Calculated properties

Task: estimate the r2SCAN result for Al3 Cu1 Ni1 [P3m1, #156].
Answer: bulk modulus B$_{0}$ 132 GPa

Q: What does PET-OMAD-S (machine-learned potential) give for Mo1 W1 [P4/nmm, #129]?
A: The bulk modulus B$_{0}$ is 278 GPa.

Q: What does r2SCAN give for LuTc$_{2}$ Laves phase?
A: The bulk modulus B$_{0}$ is 190 GPa.

Task: estimate the PET-OMAD-S (machine-learned potential) result for Nb1 Rh1 [P4/mmm, #123].
Answer: bulk modulus B$_{0}$ 218 GPa

Task: estimate the PET-OMAD-S (machine-learned potential) result for As2 Mg1 Na2 Zn1 [P$\bar{4}$m2, #115].
Answer: bulk modulus B$_{0}$ 36 GPa

Q: What does PBEsol give for Al1 Ba1 Ge1 H1 [P3m1, #156] (+1.6% [0001] uniaxial strain)?
A: The bulk modulus B$_{0}$ is 49 GPa.

Q: What does PBEsol give for AlNbRu2 [P4/mmm]?
A: The bulk modulus B$_{0}$ is 239 GPa.

Task: estimate the PET-OMAD-S (machine-learned potential) result for WC-type VN [P-6m2].
Answer: bulk modulus B$_{0}$ 310 GPa
Experimentally, VN (B1, Fm-3m) has a bulk modulus of 268 GPa (film on MgO substrate, may not reflect bulk value).

Q: What does PBEsol give for C2 Si1 Ta1 [P$\bar{4}$m2, #115]?
A: The bulk modulus B$_{0}$ is 205 GPa.

Task: estimate the PET-OMat-S+D3(BJ) (machine-learned potential) result for Ga1 N2 Y1 [P$\bar{4}$m2, #115].
Answer: bulk modulus B$_{0}$ 131 GPa

Task: estimate the r2SCAN result for CeHgF6 [P21/m] (no spin).
Answer: bulk modulus B$_{0}$ 70 GPa

Q: What does PBEsol give for wurtzite magnesium sulfide?
A: The bulk modulus B$_{0}$ is 58 GPa.
Experiment gives MgS (Fm-3m) a bulk modulus of 78.9 GPa (powder, high-pressure equation of state).

Q: What does r²SCAN+rVV10 give for O6 Pb3 U1 [P2$_{1}$/c, #14]?
A: The bulk modulus B$_{0}$ is 83 GPa.

Q: What does Stillinger-Weber (force field) give for Hg1 Se1 Te2 Zn2 [I$\bar{4}$m2, #119]?
A: The bulk modulus B$_{0}$ is 56 GPa.

Task: estimate the r2SCAN result for Hf4 Os5 Sn1 [R$\bar{3}$m, #166] (spin-paired calculation).
Answer: bulk modulus B$_{0}$ 234 GPa

Task: estimate the PBEsol result for hcp magnesium.
Answer: bulk modulus B$_{0}$ 38 GPa
As measured, it has a bulk modulus of 34 GPa (polycrystal, 298 K, approximate).

Q: What does r2SCAN give for Au1 Ge1 La1 [P6$_{3}$mc, #186]?
A: The bulk modulus B$_{0}$ is 86 GPa.

Task: estimate the LDA result for cubic calcium fluoride.
Answer: bulk modulus B$_{0}$ 102 GPa
In the lab, it shows a bulk modulus of 83 GPa (fluorite).

Q: What does PBEsol give for cubic BAs [F-43m] (at 8 GPa)?
A: The bulk modulus B$_{0}$ is 172 GPa.
In the lab, BAs (cubic, F-43m) at ambient pressure shows a bulk modulus of 148 GPa.

Task: estimate the PBE+D3(BJ) result for silicon carbide [Cmmm, #65] (+6.75% shear, axes [010] and [100]).
Answer: bulk modulus B$_{0}$ 114 GPa
When unstrained SiC (β (3C), F-43m) is measured, the bulk modulus is 225 GPa (298 K, from elastic constants).

Task: estimate the r2SCAN result for Al1 Mn1 Ni2 [I4/mmm, #139].
Answer: bulk modulus B$_{0}$ 164 GPa

Task: estimate the r2SCAN result for Bi2 O4 Te1 Th1 [P4/mmm, #123].
Answer: bulk modulus B$_{0}$ 100 GPa

Q: What does GFN1-xTB (tight binding) give for Al2 As1 Ga1 P2 [Cm, #8]?
A: The bulk modulus B$_{0}$ is 67 GPa.

Task: estimate the PET-MAD-S 1.6 (machine-learned potential) result for Mo2 P1 Si1 [P$\bar{6}$m2, #187].
Answer: bulk modulus B$_{0}$ 197 GPa

Q: What does PET-MAD-S 1.6 (machine-learned potential) give for As1 Ga1 In1 N1 [Pmc2$_{1}$, #26]?
A: The bulk modulus B$_{0}$ is 95 GPa.

Q: What does LDA give for Li1 S2 Y1 [R$\bar{3}$m, #166]?
A: The bulk modulus B$_{0}$ is 57 GPa.

Task: estimate the PBEsol result for sylvite (potassium chloride) (pressure: 8 GPa).
Answer: bulk modulus B$_{0}$ 54 GPa
Experimentally, KCl (NaCl structure, Fm-3m) at ambient pressure has a bulk modulus of 17.35 GPa (ultrasonic).

Task: estimate the r²SCAN+rVV10 result for Cr1 Fe1 H2 O4 [P2$_{1}$/c, #14].
Answer: bulk modulus B$_{0}$ 190 GPa

Q: What does PBEsol give for CsCl-type MgPd [Pm$\bar{3}$m, #221]?
A: The bulk modulus B$_{0}$ is 105 GPa.

Q: What does r2SCAN give for D022 TaPd$_{3}$ [I4/mmm, #139]?
A: The bulk modulus B$_{0}$ is 231 GPa.

Task: estimate the PET-OMAD-S (machine-learned potential) result for TaV2B6 [R-3m].
Answer: bulk modulus B$_{0}$ 262 GPa

Task: estimate the PBE result for BC8 silicon.
Answer: bulk modulus B$_{0}$ 85 GPa
Experimentally, it has a bulk modulus of 117 GPa (Si-III (bc8), pressure derivative fixed at 5, compression).